DFT results

Q: What does r2SCAN+rVV10 give for rhombohedral Ce<sub>3</sub>Na<sub>5</sub>Se<sub>8</sub> (R-3m)?
A: The μ<sub>0M</sub> is 0.028 T and the spin polarization P at the Fermi energy is 100 %.

Task: estimate the r2SCAN+rVV10 with HSE06 band edges result for a V<sub>Si</sub> center in trigonal InSiSe<sub>3</sub> (P-31m) (remark: further charges may be stable).
Answer: unpaired electron number in the q = +2 state 0.00, unpaired electron number in the q = +1 state 1, unpaired electron number in the q = 0 state 0.00 and unpaired electron number in the q = -2 state 0.00

Q: What does r²SCAN give for the (001) surface plane of orthorhombic WY<sub>2</sub>O<sub>6</sub> (P2<sub>1</sub>2<sub>1</sub>2<sub>1</sub>) (2 O termination above O)?
A: The specific surface energy is 1.14 J/m^2.

Task: estimate the r²SCAN result for tetragonal Pd<sub>2</sub>YGe<sub>2</sub> (I4/mmm).
Answer: dimensionless electron–phonon coupling (EPC) strength λ 0.51, partial λ of the lowest three phonon branches relative to λ<sub>tot</sub> 44 %, superconducting transition temperature 0.95 K, superconducting critical temperature T<sub>c</sub> (anisotropic calculation) 1.0 K, Tc (McMillan) 1.1 K and critical temperature T<sub>c</sub> estimated with the Allen–Dynes equation 1.1 K

When unstrained Ge (Fd-3m) is measured, the volume is 22.64 Å³/atom (298 K, diffraction).
Task: estimate the Tersoff (force field) result for 4H-Ge ([11-20] axis strained uniaxially by -2.4%).
Answer: V/N 22.3 Å3/atom

Q: What does r2SCAN+rVV10 give for triclinic TcKH<sub>2</sub>Br<sub>8</sub> (P-1)?
A: The calculated min. direct gap is 0.54 eV.

Q: What does r²SCAN give for FrPaF6 (R-3)?
A: The d<sub>NN</sub>(Pa–F) is 2.10 Å and the d<sub>NN</sub>(Fr–F) is 3.17 Å.

Experimentally, Al2SiO5 (sillimanite, Pnma) has a thermal conductivity of 9.09 W/(m K) (polycrystal, 298 K).
Q: What does Boltzmann equation in the hybrid HSE06 give for Al2SiO5 (C2/c) (temperature: 300)?
A: The mean phonon thermal conductivity at 300 K from Boltzmann transport with the HSE06 hybrid functional is 19.89 W/(m·K), the κ<sub>L</sub> along the lowest-κ<sub>L</sub> direction (HSE06, 300 K) is 17.4 W/(m·K), the max-to-min anisotropy ratio of the phonon thermal conductivity at 300 K from HSE06 BTE calculations is 1.27, the HSE06-BTE average phonon linewidth normalized by frequency at 300 K is 0.95 % and the off-diagonal fraction κ<sub>OD</sub>/κ<sub>L</sub> at 300 K from phonon Boltzmann transport at the HSE06 level is 3.71 %.

Q: What does r²SCAN give for monoclinic Au<sub>2</sub>SrBa<sub>4</sub>S<sub>7</sub>O (Cm) (+3% (100) biaxial strain)?
A: The V/N is 27.4 Å3/atom.

Q: What does r2SCAN+rVV10 give for monoclinic Y<sub>2</sub>CaTe<sub>2</sub>Se<sub>2</sub> (P2/m)?
A: The elastic tensor component C<sub>46</sub> is 8.4 GPa.

Task: estimate the GGA-PBEsol result for orthorhombic NiW<sub>3</sub>VSi<sub>7</sub> (Pmm2).
Answer: V/N 15.1 Å3/atom

Task: estimate the HSE result for monoclinic FeAg<sub>3</sub>Cl<sub>2</sub>F<sub>6</sub> (C2/m).
Answer: calculated bandgap energy 0.51 eV

Q: What does r²SCAN give for tetragonal Mn<sub>12</sub>Dy (I-4m2) (remark: metallic, and in good metals electrons carry most of the heat)?
A: The B/G is 1.09, the longitudinal acoustic velocity is 4.75 km s⁻¹, the S-wave velocity V<sub>S</sub> is 3.05 km s⁻¹, the v<sub>m</sub> is 3.35 km s⁻¹, the characteristic Debye temperature Θ is 397 K and the minimum phonon thermal conductivity is 0.96 W/(m·K).

Q: What does r2SCAN+rVV10 give for Pm-3m Rb3AuO(110) on F-43m CdSe(110)?
A: The ideal work of separation is 0.32 J/m^2 and the closest atomic contact across the interface is 3.39 Å.

Q: What does HSE give for the (P<sub>Si</sub> + P<sub>Si</sub>) complex in β-Si<sub>3</sub>N<sub>4</sub> (remark: some electrons of P_Si–P_Si(-4) may be the host's own; P_Si–P_Si(-4) may not be converged)?
A: The net spin moment at charge -4 is 0 Bohr magnetons.

Q: What does HSE give for Sn3As2Te2S4 (R-3m)?
A: The calculated min. direct gap is 0.23 eV, the bandgap calculated with spin–orbit coupling (SOC) is 0.19 eV and the calculated SOC-corrected minimum direct gap is 0.22 eV.

Task: estimate the HSE result for C in place of As at the interface of Pd(001) on GaAs(001) (1.56×10¹⁴ per cm²) (remark: an idealized interface; the same calculation in r2SCAN failed its lab check on Si and Ge).
Answer: electron injection barrier at the contact 0.98 eV and hole Schottky barrier height 0.37 eV

Task: estimate the r²SCAN result for tetragonal ZnCu<sub>4</sub>Sr<sub>2</sub>Ge<sub>3</sub> (P-4m2).
Answer: elastic tensor component C<sub>11</sub> 145 GPa, elastic tensor component C<sub>12</sub> 21.3 GPa, elastic tensor component C<sub>13</sub> 64.4 GPa, elastic tensor component C<sub>33</sub> 113 GPa, elastic tensor component C<sub>44</sub> 46.2 GPa and elastic tensor component C<sub>66</sub> 28.4 GPa

Task: estimate the r²SCAN result for tetragonal Pd<sub>2</sub>CaSb<sub>2</sub> (P4/nmm).
Answer: σ<sub>abs</sub>/V for a small spherical nanoparticle in water at λ = 400–700 nm 28 μm²/μm³ and σ<sub>abs</sub>/V for a small spherical nanoparticle in water at λ = 700–1350 nm 5.5 μm²/μm³

Task: estimate the HSE result for the (100) surface plane of α-PbAlO<sub>4</sub>B (O (out of 3 O) termination above B, 2 O (out of 3 O) and O, from the bulk band edges).
Answer: surface electron affinity χ 3.58 eV

Q: What does r2SCAN+rVV10 give for orthorhombic In<sub>2</sub>Ca<sub>5</sub>Sb<sub>6</sub> (Pbam)?
A: The B/G is 1.69, the longitudinal acoustic velocity is 3.87 km s⁻¹, the S-wave velocity V<sub>S</sub> is 2.23 km s⁻¹, the v<sub>m</sub> is 2.47 km s⁻¹, the characteristic Debye temperature Θ is 236 K and the minimum phonon thermal conductivity is 0.48 W/(m·K).

Q: What does r2SCAN+U give for monoclinic CoMgSi<sub>2</sub>O<sub>6</sub> (C2/c)?
A: The T<sub>N</sub> is 12 K, the mean-field transition temperature T<sub>MF</sub> is 21 K, the θ<sub>CW</sub> is 12 K, the total magnon bandwidth W<sub>mag</sub> is 6.6 meV, the max. magnon speed is 0.70 km s⁻¹ and the minimum spin-wave velocity is 0.55 km s⁻¹.

Task: estimate the r2SCAN+rVV10 result for orthorhombic BiLa<sub>5</sub>Se<sub>4</sub> (Immm).
Answer: λ<sub>dip</sub> (reflectance) 670 nm and reflectance at the dip 19 %

Q: What does HSE give for hole transport in rhombohedral PrRbS<sub>2</sub> (R-3m)?
A: The maximum PF/τ at 300 K is 10 ×10¹⁰ W/(m K² s), the maximum PF/τ at 600 K is 32 ×10¹⁰ W/(m K² s) and the maximum PF/τ at 900 K is 55 ×10¹⁰ W/(m K² s).